Computed values

Rb2MnF4 (I4/mmm) / HSE12 (remark: not the ground state) / volume: 18.0 Å³ per atom
rhombohedral Fe2(SO4)3, (0001) slab, top layer Fe, then 3 O, from the bulk band edges / DFT-HSE06 / surface electron affinity: 6.60 eV
orthorhombic Th2B2C3 (#58) / DFT-r2SCAN / unscreened plasma energy of free electrons: 2.94 eV / least unscreened plasma energy over polarisations: 1.37 eV / lowest plasmon: 15.92 eV / sunlight absorbed by an opaque piece: 56 % / daylight through a 10 nm film: 32 % / width of hyperbolic range: 0.37 eV
hexagonal Sc2Co3In (#194) / DFT (LDA) / density of states within about 0.4 eV of the Fermi level: 1.238 states/eV per atom / spin polarisation near the Fermi level: -39.87 % / largest spin moment on one atom: 0.934 μB
MoFeRhPt (I-4m2) / DFT-r2SCAN / field gradient's asymmetry (Mo): 0.00 / field gradient Vzz (Fe): 2.50 ×10²¹ V/m² / field gradient's asymmetry (Fe): 0.00
trigonal NaLiMnSe2 (#156) / DFT-r2SCAN / mean Bader charge (Na): 0.86 e / mean Bader charge (Li): 0.87 e / mean Bader charge (Mn): 1.08 e / mean Bader charge (Se): -1.40 e
rhombohedral Mn2Al2C3 (#166) / DFT-PBEsol / largest atomic moment: 0.77 μB / magnetisation: 0.00 T / size of the spin polarisation at Fermi level: 0.00 % / lead of parallel spins over the best other order: -14 meV per magnetic atom
tetragonal MnV3P2 (#107) / DFT-HSE06 / theoretical band gap: 0.00 eV
hexagonal CaYNi8C2 (#191) / DFT-r2SCAN / width of hyperbolic range: 0.00 eV / mean interband ε2 from 800 to 2500 nm: 37
tetragonal Sn2TiO4 (#135) / DFT-HSE06 / theoretical widest gap near the Fermi level: 1.909 eV / theoretical gap between filled and empty levels: 1.909 eV [measured: optical gap = 1.5 eV (roughly, the onset of the photovoltage, at an unstated temperature, by surface photovoltage spectroscopy, on a powder)]
hexagonal Pd2Si(11-21) deposited on tetragonal FePt(101) / r2SCAN+rVV10 / work of separation: 3.34 J/m² / shortest distance across: 2.34 Å / contact potential: 0.277 eV
triclinic Li2Mg2Si4O11 (#2), at a temperature of 300 K / DFT-r2SCAN / median free path (heat carriers): 23 nm / median speed (heat carriers): 4.1 km/s / median lifetime (heat carriers): 5.0 ps
stannite Cu2ZnGeS4 (#121), (110) slab, top layer half a plane of Cu2S2, then ZnGeS2 / DFT-r2SCAN / outer atoms move out from slab middle (S): 0.24 Å / outer atoms move out from slab middle (Cu): -0.55 Å
Ti5VFe4 (P4/mmm) / DFT-r2SCAN / volume: 13.3 Å³ per atom
orthorhombic ZrFeAl4 (#51) / DFT-r2SCAN / largest spin moment within a sphere: 1.05 μB
hexagonal LiMg4Fe2H13 (#194) / DFT-r2SCAN / energy above hull: 4 meV/atom / cohesive energy: 2.74 eV/atom / density: 2.44 g/cm³
orthorhombic AmVO4 (#70) / DFT-r2SCAN / nearest neighbours (V–O): 1.71 Å / nearest neighbours (Am–O): 2.38 Å
hexagonal K5AuAs2 (#194) / r2SCAN+rVV10 / energy above hull: 0.0 meV/atom / cohesive energy: 2.37 eV/atom / density: 3.36 g/cm³ / formation energy with spin-orbit coupling: -0.550 eV/atom
Mg3Ir4Al7 (C2/m) / DFT-r2SCAN / elastic constant (C46): -6.4 GPa
hexagonal LuCuSi (#194) / DFT-r2SCAN / density: 8.46 g/cm³ / energy above competing phases: -46 meV/atom / cohesive energy: 4.97 eV/atom / states at Fermi level: 0.33 per eV per atom
chalcopyrite CdSiAs2 (#122), P_Si defect / r2SCAN with HSE06 band edges (remark: further charges may be stable) / zero phonon line (hole capture at charge -1): 1.12 eV / classical barrier to nonradiative capture (hole capture at charge -1): 0.01 eV
monoclinic Cu2InGaTe2Se2 (#5) / r2SCAN+rVV10 / field gradient Vzz (In): 1.87 ×10²¹ V/m² / field gradient's asymmetry (In): 0.79 / quadrupole coupling size (In): 34.9 MHz / highest NQR line (In): 5.52 MHz / field gradient Vzz (Ga): -1.40 ×10²¹ V/m² / field gradient's asymmetry (Ga): 0.02
NbRh2Co (Ama2) / DFT-r2SCAN / lowest optical phonon at the zone centre (negative if imaginary): 115.3 cm⁻¹
monoclinic Gd3BiO3 (#12) / DFT-r2SCAN / largest spin moment within a sphere: 6.86 μB
alpha-Cr2O3 / DFT-r2SCAN / largest atomic moment: 2.35 μB / magnetisation: 0.00 T / lead of parallel spins over the best other order: -72 meV per magnetic atom [measured: ordered moment = 2.76 μB (corundum, for Cr, extrapolated to 0 K)]
monoclinic NaVO2 (#12) / r2SCAN+U / energy of formation: -2.35 eV per atom
Im-3m Nb(110) on R-3m KLaO2(10-14), fit 3 / r2SCAN+rVV10 (remark: this method failed a lab check: work of separation) / work of separation: 1.12 J/m²
hexagonal NaBeAs (#194) / DFT-r2SCAN / rms displacement at 298 K (Na, c): 0.126 Å / rms displacement at 298 K (Na, perpendicular to c): 0.134 Å / rms displacement at 298 K (Be, c): 0.117 Å / rms displacement at 298 K (Be, perpendicular to c): 0.086 Å / rms displacement at 298 K (As, c): 0.122 Å / rms displacement at 298 K (As, perpendicular to c): 0.074 Å
tetragonal Ni4Cd3Al (#139) / DFT (LDA) / density of states within about 0.2 eV of the Fermi level: 0.577 states/eV per atom
orthorhombic RbBa2PaS5 (#71) / r2SCAN+rVV10 / mean Bader basin volume (Rb): 32.0 Å³ / mean Bader basin volume (Ba): 28.6 Å³ / mean Bader basin volume (Pa): 18.2 Å³ / mean Bader basin volume (S): 36.0 Å³
trigonal La3ZnIn2 (#164) / DFT-r2SCAN / states at the Fermi level per eV per atom of its element (La 5d): 1.24 / states at the Fermi level per eV per atom of its element (La 4f): 0.099 / states at the Fermi level per eV per atom of its element (Zn 3d): 0.011 / states at the Fermi level per eV per atom of its element (In 5s): 0.041 / states at the Fermi level per eV per atom of its element (In 5p): 0.37
orthorhombic LaNbO4 (#36) / MACE-MPA-0 (machine-learned potential) / energy of formation: -3.24 eV per atom